First-principles data

Q: What does DFT-r2SCAN give for PdSe (palladium(II) selenide) (space group P4₂/m)?
A: The rms displacement along one axis at 0 K (Pd) is 0.038 Å and the rms displacement along one axis at 0 K (Se) is 0.038 Å.

Task: estimate the DFT-r2SCAN result for AlZn₃Pt₄Sr₂ (space group P4̄m2).
Answer: lattice constant a 4.263 Å and lattice constant c 10.66 Å

Q: What does DFT-r2SCAN give for α-lithium praseodymium tungstate?
A: The electrons per atom (filled shells, Pr 5d) is 1.1, the band centre from the valence band top (filled shells, Pr 5d) is -2.78 eV, the electrons per atom (filled shells, W 5d) is 3.1, the band centre from the valence band top (filled shells, W 5d) is -3.78 eV, the electrons per atom (filled shells, O 2p) is 4.8 and the band centre from the valence band top (filled shells, O 2p) is -2.02 eV.

Q: What does DFT-PBE give for AlBr₃ (aluminum bromide) (space group P2₁/c) (remark: it relaxed far from the starting structure)?
A: The calculated least direct gap is 4.28 eV.

Task: estimate the r2SCAN+U result for V₂O₃F₃ (space group P1).
Answer: hole mass (at 19° from a) 29 m_e

Q: What does MACE-MPA-0 (machine-learned potential) give for MnCr₂Ta (space group F4̄3m)?
A: The longitudinal speed of sound in a polycrystal is 5.578 km/s, the transverse speed of sound in a polycrystal is 2.916 km/s and the elastic Debye temperature is 410.0 K.

Task: estimate the DFT-r2SCAN result for BaAu3Al (space group Immm).
Answer: permittivity at 633 nm (ε1) -6.2 and permittivity at 633 nm (ε2) 12

Q: What does r2SCAN+rVV10 with HSE06 band edges give for the I4/mmm zirconium trialuminide (101)/R3m barium titanate (112̄0) interface (remark: this method failed a lab check: a barrier's change between two metals on one substrate)?
A: The electron barrier is 0.24 eV and the hole barrier is 3.43 eV.

Q: What does DFT-r2SCAN give for La₂Sb₂O₇ (space group P1)?
A: The bulk over shear modulus is 1.78, the longitudinal sound speed is 5.23 km/s, the transverse sound speed is 2.97 km/s, the mean sound speed is 3.30 km/s, the Debye temperature is 397 K and the minimum lattice thermal conductivity is 1.0 W/(m K).

Q: What does PET-OMat-S (machine-learned potential) give for Al2Tl2SSe3 (space group P3m1) (-2% biaxial strain in the (0001) plane) (remark: without LO-TO splitting)?
A: The highest zone-center phonon is 385 cm⁻¹.

Task: estimate the r2SCAN with HSE06 band edges result for interstitial Ag in Ag₂PO₃F (silver monofluorophosphate) (space group C2/c) (remark: further charges may be stable).
Answer: transition level above valence band (+1/-1) 2.04 eV

Measurements on As2Te3 (C2/m) find a volume of 28.45 Å³/atom (diffraction).
Q: What does r2SCAN+rVV10 give for β-arsenic telluride?
A: The volume is 28.3 Å³ per atom.